DFT results

According to r²SCAN+rVV10, Ba8IrO2 (001) (space group C2/m) (top layer O, then Ba) has a vertical relaxation of surface oxygen (negative towards the centre of the slab) of -0.69 Å.
At the DFT (r2SCAN) level, HoMn2Si2 (space group I4/mmm) shows a shear modulus of 90.0 GPa, a Young's modulus of 220 GPa, a Poisson's ratio of 0.22, a density of 7.05 g/cc, a B of 132 GPa and an elastic anisotropy index Aᵁ of 0.47.
At the hybrid DFT (HSE06) level, BaAgBr6 (space group R-3m) shows a calculated Eg of 0.00 eV.
According to DFT (r2SCAN), the (001) surface of CuCd2(PO4)2 (space group P-1) (ending in O over O and Cd, from the bulk band edges) has a conduction band minimum below the vacuum level of 4.72 eV.
According to DFT (r2SCAN), Cr3Rh (110) (space group Pm-3n) (top layer a half layer of Rh, then Cr) has an electron work function of 4.10 eV.
According to DFT (r2SCAN), MoCrRh2 (space group I4/mmm) has a wavelength of the reflectance dip of 670 nm and a R_min at the reflectivity dip of 61 %.
At the DFT (r2SCAN) level, Ba2ZnO3 (space group C2/c) shows an average linear thermal expansion coefficient at room temperature of 13.0 ×10⁻⁶ K⁻¹, a coefficient of thermal expansion at room temperature in the full quasiharmonic approximation of 13.9 ×10⁻⁶ K⁻¹, an average Gruneisen parameter at room temperature of 1.46, a rate of pressure rise with temperature at constant volume at room temperature of 3.1 MPa/K, a ZPE-induced relative change in equilibrium volume of 0.63 % of volume and an equilibrium volume at room temperature of 17.67 Å3/atom. Measurements on it find a volume of 17.36 Å³/atom (diffraction).
At the r²SCAN+rVV10 level, C13H12O4 (space group P21) shows a slope of Eg versus pressure of -90.4 meV/GPa, a calculated band-gap deformation potential dE_g/d ln V of 1.14 eV, a calculated direct-gap volume deformation potential aV of 1.03 eV and a B of 12.7 GPa.
At the r²SCAN+rVV10 level, Rb2TeI2Br4 (space group I4/mmm) shows a conduction-band effective mass parallel to the ab plane of 0.42 m0 and an electron effective mass along the c axis of 0.26 m0.
According to r²SCAN+D3(BJ), SnPt2O6 (space group C2/m) (+3% shear strain between [001] and [010]) has a calculated direct band gap of 2.072 eV.
At the HSE06 with spin–orbit coupling level, holes in the valence band of AgCd2AlTe4 (space group I-42m) shows a highest power factor normalised by the relaxation time at room temperature of 6.4 ×10¹⁰ W/(m K² s), a highest power factor normalised by the relaxation time at 600 K of 19 ×10¹⁰ W/(m K² s) and a highest power factor normalised by the relaxation time at 900 K of 33 ×10¹⁰ W/(m K² s).
According to DFT (r2SCAN), RhAsSe (space group P213) has an average volume per atom of 17.7 Å3/atom.
At the r²SCAN shifted to the HSE06 gap level, SrCu2SiSe4 (space group I222) shows a refractive index n (λ → ∞) of 2.57, an optical dielectric constant of 6.60, an index of refraction n for 589 nm light of 2.79, a long-wavelength birefringence of 0.128, a birefringence (λ = 589 nm) of 0.195 and an energy at which direct absorption first reaches 1 per micrometre of 2.32 eV.
At the DFT (r2SCAN) level, Pt5InAs (space group P4/mmm) shows a Pt 5d partial density of states at the Fermi level per eV per Pt atom of 0.12, an In 5s partial density of states at the Fermi level per eV per In atom of 0.036, an In 5p partial density of states at the Fermi level per eV per In atom of 0.10, an As 4s partial density of states at the Fermi level per eV per As atom of 0.024 and an As 4p partial density of states at the Fermi level per eV per As atom of 0.089.
According to DFT (r2SCAN), Sr3Al3Ge2SbO14 (space group P321) (at 600 K) has a lattice heat conductivity of 1.5 W m⁻¹ K⁻¹, an isotope-pure lattice thermal conductivity (LTC) of 1.5 W m⁻¹ K⁻¹, a lattice thermal conductivity of a polycrystal with 100 nm grains of 1.5 W m⁻¹ K⁻¹, a thermal diffusivity α (lattice only) of 0.54 mm²/s, an isochoric volumetric heat capacity of 2.86 MJ/(m³ K) and a Cv-weighted anharmonic phonon linewidth as % of frequency of 4.9.
According to PBEsol+U, LiLu2FeO6 (space group R-3) (spins 120° spiral) has a maximum site-projected spin moment of 2.620 μB and an energy referenced to the calculation started from parallel spins of -1.524 meV per Fe atom.
At the r²SCAN with spin–orbit coupling level, negative charge carriers (e⁻) in minyulite (KAl2(PO4)2F·4H2O) shows a thermoelectric power at room temperature and a carrier density of 1e+18 cm⁻³ of -417 uV/K, a thermoelectric power at room temperature and a carrier density of 1e+19 cm⁻³ of -225 uV/K and a thermoelectric power at room temperature and a carrier density of 1e+20 cm⁻³ of -74 uV/K.
At the DFT (r2SCAN) level, Sc3TaRu4 (space group I4/mmm) shows a color coordinate L* of 76, a CIELAB a* (+ red, − green) of 2, a yellowness (b*) of 1 and a chroma in the CIE L*a*b* colour space of 2.
According to DFT (r2SCAN), V_Fe^{0} in LaFe4Sb12 (space group Im-3) (Fe-rich) has an unrelaxed defect formation energy of 1.31 eV and a change in total magnetic moment of 0.9 μB.
According to DFT (r2SCAN), SrRhGa4 (space group Pmma) has a real relative permittivity (n² − k²) at 633 nm of 0.26 and an optical dielectric constant (imaginary part, 633 nm) of 29.
According to r²SCAN with HSE06 band edges, Al on Mg's site in geikielite (MgTiO3) (space group R-3) (in the growth that favours it most) (remark: further charges may be stable) has a defect formation energy E^f for a mid-gap Fermi level of -1.12 eV.
According to DFT (r2SCAN), Ag3Ga2Al6 (space group R-3m) has an ε2 at 3 eV excluding the intraband (Drude) term of 7.6 and an ε2 at 5 eV excluding the intraband (Drude) term of 2.5.
At the r²SCAN+rVV10 with HSE06 band edges level, BeSe (110) on a PbSe (110) substrate, fit 2 shows a valence band lineup (film measured from the substrate) of -1.40 eV and a conduction band lineup (film measured from the substrate) of 1.63 eV.
According to r²SCAN+U shifted to the HSE06 gap, NiCoFeO4 (space group Imma) has a refractive index n (λ → ∞) of 2.36, an optical dielectric constant of 5.57, an index of refraction n for 589 nm light of 2.52, a long-wavelength birefringence of 0.131, a birefringence (λ = 589 nm) of 0.180 and an energy at which direct absorption first reaches 1 per micrometre of 2.65 eV.
According to r²SCAN with HSE06 band edges, N vacancy in SrWON2 (space group P1) (site 1a at 0.26 0.71 0.74, in equilibrium with the phases into which the crystal would decompose) (remark: further charges may be stable) has a defect formation energy E^f for a mid-gap Fermi level of -0.12 eV.
At the DFT (r2SCAN) level, Sc3Ir4 (space group I4/mmm) (no spin) shows an average volume per atom of 16.3 Å3/atom.
According to r²SCAN+rVV10, La2Zn2O5 (space group Pnma) has a shear modulus of 44 GPa and a Young's modulus of 118 GPa.
According to DFT (r2SCAN), Ni5SbAs (space group P4/mmm) has a Poisson's ratio of 0.39, a density of 9.07 g/cc and a B of 179 GPa.
According to DFT (r2SCAN), the Se 3d core level of Ge4Se3S (space group P-1) (reference: 2H-NbSe2, in space group 194) has a binding energy below the valence band edge of 53.77 eV, a ΔBE of 0.67 eV, an initial-state core-level shift of 0.42 eV and a screening contribution to ΔEB of 0.24 eV.
At the r²SCAN+rVV10 level, InGaS3 (space group Cmc21) (at 300 K) shows a phonon frequency below which 50% of the heat is carried of 33 1/cm and a phonon frequency below which 90% of the heat is carried of 103 1/cm.
At the r²SCAN with spin–orbit coupling level, C12H13Cl3O (space group P21) shows a VB spin splitting of 0.00 meV and a spin splitting ΔCB of 0.00 meV.
According to optB88-vdW, ZnGaAsS (space group R3m) (-0.8% biaxial strain in the (0001) plane) has a calculated Eg of 0.78 eV.